Calculated properties

## PtTe2Br6 (P-1)
rev-vdW-DF2 results
energy of formation: -0.29 eV/atom

## Cu2ITe (P4mm, tetragonal)
r²SCAN+rVV10 results
energy of formation: -0.12 eV/atom

## Ir2Ni2ReW (P21/m, monoclinic)
r²SCAN results
energy of formation: -0.18 eV/atom

## Si2O(PO4)2 (R-3)
r²SCAN results
energy of formation: -2.52 eV/atom

## ScInN2 (R-3m)
vdW-DF-cx results
remark: doubtful: it includes the strain energy of another functional's geometry
energy of formation: -1.18 eV/atom

## Ge6Hf3Ni7Zr (R-3m, rhombohedral)
SevenNet-l3i5 (machine-learned potential) results
energy of formation: -0.66 eV/atom

## CoK2Mn2S4 (C222, orthorhombic)
GGA-PBE results
energy of formation: -0.82 eV/atom

## Al3AsSb2 (I-4m2, tetragonal)
PW91 results
energy of formation: -0.31 eV/atom

## Fe2SbF3 (C2)
r²SCAN+U results
energy of formation: -1.61 eV/atom

## cubic CdCl3Cs
MACE-MPA-0+D3(BJ) (machine-learned potential) results
energy of formation: -1.70 eV/atom
observed: CdCl3Cs (6-layer polytype, P63/mmc): formation enthalpy = -873 kJ/mol, or -1.81 eV/atom (powder, 298.1 K, solution calorimetry)

## Rh2Te3 (P-31m)
r²SCAN results
energy of formation: -0.41 eV/atom

## BeSi2Tb (Cmcm, orthorhombic)
GGA-PBE results
energy of formation: -0.41 eV/atom

## CaIn4Pd (Pmma, orthorhombic)
r²SCAN results
energy of formation: -0.48 eV/atom

## Cs2SrCaBr6 (I4/m)
r²SCAN+rVV10 results
energy of formation: -2.27 eV/atom

## AlOSc3 (Pm-3m, cubic)
GGA-PBE results
energy of formation: -1.46 eV/atom

## ClLi7N2 (R-3m, rhombohedral)
HSE results
energy of formation: -0.70 eV/atom

## MoP2V (P-6m2, hexagonal)
GGA-PBEsol results
energy of formation: -0.85 eV/atom

## PRhTh (P-6m2, hexagonal)
r²SCAN results
energy of formation: -1.44 eV/atom

## CoGeZr (P4/nmm, tetragonal)
r²SCAN results
energy of formation: -0.66 eV/atom

## Cs2ZrF6 (P-3m1)
PBE0 results
energy of formation: -3.58 eV/atom

## AcNi2Sn2 (C2/m, monoclinic)
r²SCAN results
energy of formation: -0.53 eV/atom

## LiOH·H2O (C2/m, monoclinic)
r²SCAN+D4 results
energy of formation: -1.38 eV/atom
observed: formation enthalpy = -188.77 kcal/mol for LiOH(H2O), or -1.3643 eV/atom (single crystal, 298 K)

## N4P2Sn (Cm, monoclinic)
r²SCAN+rVV10 results
energy of formation: -0.37 eV/atom

## AuRhO2 (R-3m)
r²SCAN results
energy of formation: -0.66 eV/atom